Calculated properties

Calculations on Rh2CoSn (I4/mmm) (double counting: fixed, kelvin: 600) with PBEsol+DMFT at 600 K with a fixed double counting, paramagnetic yield a band gap of the paramagnetic state from DMFT of 0.0 eV, a max. long-lived local moment mz (DMFT, PM phase) of 1.9 μB and a largest instantaneous local magnetic moment along one axis from DMFT of 2.03 μB.

Calculations on the (110) surface of FeCo3 (Pmmm) (8.0 Å film) with PBEsol yield a ⟨dNN⟩ of 2.412 Å, a slab thickness between the outermost nuclei of 6.146 Å and a shortest interatomic contact of 2.390 Å.

Calculations on Ge3O10Ti2 (Cm) with r2SCAN yield a theoretical lowest direct bandgap of 2.07 eV.

With HSE06, we obtain for BrHgI (Cmc21) a theoretical band gap of 2.96 eV. Experiment gives BrHgI (alloy, Cmc21) a band gap of 2.7 eV (approximate absorption edge from UV-vis diffuse reflectance).

With r2SCAN, we obtain for NbS4Sc (P2) a density ρ of 3.29 g/cc.

Calculations on Cd12Hg2La2Zn3 (C2/m) with r2SCAN yield a magnetization M of 0.00 Bohr magnetons per atom.

Calculations on Li2NiO4Zr (P4/mmm) with PBE yield a largest local moment of 1.27 μB, a magnetic polarization J of 0.00 T and an energy gain of the FM state over the most stable alternative spin configuration of -231 meV per magnetic atom.

Calculations on MgO4Sr3 (Pm-3m) with PBEsol (remark: doubtful: the cell and its end members may not have kept one structure) yield an E_mix (ref. SrO and MgO, both Fm-3m) of 219.6 meV atom⁻¹.

Calculations on a neutral oxygen-site vacancy (VO) in a sheet of HfO2 (Hf-rich limit, 36-atom supercell) with PET-OMat-S (machine-learned potential) yield a ΔEf of 1.44 eV.

Calculations on MgZnO2 (P3m1) with LDA yield a theoretical band gap of 1.65 eV. As measured, Mg0.5Zn0.5O (alloy) has a band gap of 4.5 eV (film, metastable solid solution).

With PBE0, we obtain for Al2AsSb (R3m) a theoretical minimum direct band gap of 1.753 eV.

With HSE06, we obtain for Ga2MgTe4 (I-4) a theoretical band gap of 2.17 eV.

Calculations on BiBr (Cmcm) with r2SCAN yield a ΔHf of -0.47 eV atom⁻¹.

Calculations on LaZnSb2 (P4/nmm) with r2SCAN yield a theoretical band gap of 0.00 eV.

With r²SCAN+rVV10, we obtain for BrCuH6N2 (C2/c) a theoretical band gap of 2.32 eV.

Calculations on BaHgCdBi2 (Pnma) with r2SCAN yield a magnetization M of 0.00 Bohr magnetons per atom.

With PBEsol, we obtain for the BiSb(11-20) surface (R3m) (t_film = 8.9 Å) (remark: doubtful: the gap is so narrow that the bands may be crossed or inverted) a theoretical minimum direct band gap of 0.320 eV.

Calculations on Ca5IrSi2 (Fmmm) with r2SCAN yield a ΔHf of -0.47 eV atom⁻¹.

Calculations on Hf2O6Ti (P21/c) (spin-restricted) with HSE06 yield a theoretical band gap of 4.15 eV.

With PET-OMAD-S (machine-learned potential), we obtain for InN2Sc (P-4m2) (under biaxial strain of +1% in the (001) plane) a strain energy per atom of 1.238 meV atom⁻¹ and an average in-plane normal stress (+ tensile, − compressive) of 1.316 GPa.

With SevenNet-l3i5 (machine-learned potential), we obtain for HfMn2O6Ti (R3) a min. optical phonon freq. at Γ (imag. as negative) of 132.4 1/cm.

With r2SCAN, we obtain for RuZn (P4/nmm) a r2SCAN superconducting coherence length in the clean limit of 3518 nm, a clean-limit London penetration depth (r2SCAN) of 70 nm, a twice the first moment of the Eliashberg function α²F(ω) of 145 meV² and an ω_log (r2SCAN) of 10.6 meV.

With r2SCAN, we obtain for CrMnO3 (Ibca) a density ρ of 5.08 g/cc and a cohesive energy of 5.25 eV atom⁻¹.

Calculations on BeK4O4Zn (I222) with r2SCAN yield a pressure coefficient dν/dP of the highest optical mode at Γ of 8.47 cm⁻¹ per GPa, a mode Grüneisen parameter γi for the highest zone-centre optical mode of 0.67, a pressure derivative of the highest Raman-active phonon frequency of 8.47 cm⁻¹ per GPa, a γ_min for Γ-point modes with ω > 50 cm⁻¹ of 0.36, a bulk modulus under hydrostatic pressure of 51 GPa and a highest Γ-point phonon frequency without LO–TO splitting of 637 1/cm.

Calculations on CsFeMnTe3 (C2221) with r²SCAN+rVV10 yield a largest local moment of 4.32 μB, a magnetic polarization J of 0.00 T and an energy gain of the FM state over the most stable alternative spin configuration of -236 meV per magnetic atom.

Calculations on MnOs3 (P-6m2) with r2SCAN yield a largest local moment of 3.53 μB, a magnetic polarization J of 0.00 T, a magnitude of the spin polarization at the Fermi level of 0.0 % and an energy gain of the FM state over the most stable alternative spin configuration of -236 meV per magnetic atom.

With PET-OMat-S+D3(BJ) (machine-learned potential), we obtain for wurtzite MgSe (P63mc) (-2% biaxial strain in the (0001) plane) a Tr(κL)/3 at 300 K of 13.79 W/m·K, a κph(300 K) perpendicular to the c axis of 12.86 W/m·K, a lattice thermal conductivity parallel to c (300 K) of 15.66 W/m·K and a mean phonon thermal conductivity κph at 300 K, excluding phonon-isotope scattering of 14.61 W/m·K.

Calculations on Sc4B3C (R-3m) with r2SCAN yield a magnetization M of 0.00 Bohr magnetons per atom.

With PET-OMAD-S (machine-learned potential), we obtain for Al2GaPSb2 (P3m1) (remark: without LO-TO splitting) a highest Γ-point phonon frequency of 405 1/cm.

With r2SCAN, we obtain for Al2BaSiZn (I4mm) a ρ(300 K) for 8 nm × 8 nm wire from r2SCAN of 52.0 μΩ-cm.

Calculations on AlN (F-43m) with PBE yield a static dielectric constant ε0 of 8.7. Experimentally, AlN (F-43m) has a static permittivity of 8.07 (film, from the ellipsometric dielectric function).

With r2SCAN, we obtain for Bi3PtRhSb (C2/m) (spin-restricted) a density ρ of 11.16 g/cc, a cohesive energy of 3.64 eV atom⁻¹ and a Fermi-level density of states of 0.462 per eV per atom.